Computed values

Formula	Space group	System	Theory	Result	experiment
ZrTi5N6	C2/m	-	DFT (r2SCAN)	E_hull 39 meV per atom; cohesive energy per atom 6.73 eV/atom; density of states at the Fermi level 0.42 per eV per atom; bare electronic specific heat coefficient γ 11.8 mJ/(mol K²); mass per unit volume 5.77 g/cm^3	-
face-centered cubic Ir	-	-	Eliashberg theory (on r2SCAN's linear response, with PBEsol's spin-orbit correction)	electronic heat capacity coefficient calculated with r2SCAN, after any correction for spin-orbit interaction 2.93 mJ/(mol K²); anisotropic Eliashberg Tc (r2SCAN, with any spin-orbit correction) 0.7 K; EPC constant λ 0.431; isotropic Eliashberg Tc (r2SCAN, SOC-corrected where applicable) 0.6 K; defect-free London length λL calculated with r2SCAN, including the spin-orbit correction if any 23 nm; ξ_clean (r²SCAN, incl. spin-orbit coupling correction, if any) 1302 nm	Sommerfeld coefficient 3.1 mJ/(mol K²) (fcc), electron–phonon coupling constant 0.34 (by McMillan's formula, inverted McMillan formula from Tc and the Debye temperature)
Ta4Fe7Ge6	Im-3m	-	DFT (r2SCAN)	E_hull 105 meV per atom; cohesive energy per atom 5.27 eV/atom; density of states at the Fermi level 0.41 per eV per atom; bare electronic specific heat coefficient γ 16.3 mJ/(mol K²); mass per unit volume 10.97 g/cm^3; ΔHf (incl. SOC) -0.105 eV/atom	-
PdMn7	Fm-3m	-1% biaxial strain parallel to (001)	PBEsol+DMFT	γ 81.44 mJ/(mol K²)	-
AgCuS	Pnma	-	DFT (r2SCAN)	constant-volume heat capacity at 50 K 34.2 J/(mol K); constant-volume heat capacity at 100 K 51.3 J/(mol K); constant-volume heat capacity at 200 K 65.7 J/(mol K); constant-volume heat capacity at 298 K 70.5 J/(mol K); constant-volume heat capacity at 600 K 73.5 J/(mol K); constant-volume heat capacity at 1000 K 74.4 J/(mol K)	-
La2IBr2	C2/m	-	r2SCAN+rVV10	E_hull 43 meV per atom; cohesive energy per atom 4.30 eV/atom; density of states at the Fermi level 0.42 per eV per atom; bare electronic specific heat coefficient γ 4.95 mJ/(mol K²); mass per unit volume 5.65 g/cm^3; ΔHf (incl. SOC) -1.714 eV/atom	-
CuGaW2O6	R3	+1.6% biaxial strain in the (0001) plane, other dimensions held	PBEsol+DMFT	γ 14.01 mJ/(mol K²)	-
TaCoRu	P63/mmc	-	DFT (r2SCAN)	E_hull 55 meV per atom; cohesive energy per atom 6.56 eV/atom; density of states at the Fermi level 0.61 per eV per atom; bare electronic specific heat coefficient γ 4.32 mJ/(mol K²); mass per unit volume 13.87 g/cm^3; ΔHf (incl. SOC) -0.239 eV/atom	-
YCu4P2	P42/mnm	-	DFT (r2SCAN)	E_hull 0.0 meV per atom; cohesive energy per atom 4.39 eV/atom; density of states at the Fermi level 0.23 per eV per atom; bare electronic specific heat coefficient γ 3.85 mJ/(mol K²); mass per unit volume 6.85 g/cm^3	-
LaSc2Fe9	R-3m	-	DFT (r2SCAN)	E_hull 69 meV per atom; cohesive energy per atom 4.51 eV/atom; density of states at the Fermi level 0.64 per eV per atom; bare electronic specific heat coefficient γ 18.2 mJ/(mol K²); mass per unit volume 6.74 g/cm^3	-
Mg2ZnS3	Cc	-	r2SCAN+rVV10, quasi-harmonic to first order, at constant pressure, with the electrons' part, if any	Cp(300 K) from r2SCAN 132.6 J/(mol K)	-
Mg4CdTe5	P3m1	-	r2SCAN+rVV10, harmonic	highest phonon frequency calculated with r2SCAN 289 cm⁻¹; lattice vibrational entropy (r2SCAN, T = 298 K) 402 J/(mol K); r²SCAN minimum phonon frequency (negative if imaginary, otherwise set to 0) 0 cm⁻¹; Te phonon band center from r2SCAN 95 cm⁻¹; r²SCAN average force constant of tellurium 94 N/m	-